DFT results

DFT (r2SCAN) predicts that the (001) surface of BaLaZr3Ru2SnS (P4/nmm) has a work function of 1.43 eV.

DFT (r2SCAN) gives ZnAlAsS (No. 160) (evaluated at temperature T = 300 K) a median free path (heat carriers) of 180 nm, a median speed (heat carriers) of 2.9 km/s and a median lifetime (heat carriers) of 58 ps.

DFT (r2SCAN) gives Na5CuO2S (P4/mmm) an elastic constant (C11) of 80.5 GPa, an elastic constant (C12) of 9.9 GPa, an elastic constant (C13) of 25.1 GPa, an elastic constant (C33) of 104 GPa, an elastic constant (C44) of 12.5 GPa and an elastic constant (C66) of 18.1 GPa.

DFT (r2SCAN) gives the (010) surface of monoclinic CuNb2O6 (P21/c) (ending in half a plane of Cu over O, O, Nb, O, O, Nb, O, O, Cu and O) a moment within spheres of topmost atoms (Cu) of 0.61 μB.

r²SCAN+rVV10 predicts that Hg2Cd2ZnSe5 (No. 119) has a field gradient Vzz (Cd) of -1.35 ×10²¹ V/m², a field gradient's asymmetry (Cd) of 0.49, a field gradient Vzz (Zn) of 2.54 ×10²¹ V/m², a field gradient's asymmetry (Zn) of 0.00, a quadrupole coupling size (Zn) of 7.49 MHz and a highest NQR line (Zn) of 2.25 MHz.

r²SCAN+U predicts that Li2NiCoO4 (C2/c) has a theoretical band gap of 0.40 eV.

DFT (r2SCAN) predicts that Ti4FeRh (No. 123) (remark: metallic, and in good metals electrons carry most of the heat) has a bulk over shear modulus of 1.70, a longitudinal sound speed of 5.92 km/s, a transverse sound speed of 3.40 km/s, a mean sound speed of 3.78 km/s, a Debye temperature of 459 K and a minimum lattice thermal conductivity of 1.2 W/(m K).

DFT (r2SCAN) predicts that Ni8RuTe8 (Fm-3m) has a theoretical band gap of 0.00 eV.

DFT (r2SCAN) predicts that CuAl31O48 (R3) (remark: the magnetic order is undecided) has a magnetic moment of 0.03 μB per atom.

r²SCAN+rVV10 gives Ba2As (I4/mmm) a volume of 37.0 Å³ per atom. When it is measured, the volume is 38.07 Å³/atom (diffraction).

r²SCAN+rVV10 gives AgCd2AlSe2S2 (No. 8) a formation energy of -0.71 eV per atom.

DFT (r2SCAN) predicts that Ti5Ta2Al2 (No. 12) has an electrons per atom (filled shells, Ti 3d) of 2.9, a band centre from the Fermi level (filled shells, Ti 3d) of -1.32 eV, an electrons per atom (filled shells, Ta 5d) of 4.1, a band centre from the Fermi level (filled shells, Ta 5d) of -1.80 eV, an electrons per atom (filled shells, Al 3p) of 2.6 and a band centre from the Fermi level (filled shells, Al 3p) of -2.59 eV.

rMS-RPBEl gives Mn2Co3Sn (P-3m1) (remark: doubtful: it includes the strain energy of another functional's geometry) a formation energy of -0.20 eV per atom.

DFT (r2SCAN) predicts that BaHfN2 (No. 122) has a theoretical smallest direct gap of 2.676 eV. As measured, BaHfN2 (P4/nmm) has a smallest direct gap of 2.18 eV (298 K, diffuse reflectance).

r²SCAN+rVV10 predicts that In4GaBi2 (No. 65) has a reflectance (450 nm) of 73 %, a reflectance (550 nm) of 76 %, a reflectance (633 nm) of 78 % and a reflectance (650 nm) of 79 %.

N12 predicts that Ba2CuTeO6 (No. 12) has a largest spin moment on one atom of 0.535 μB.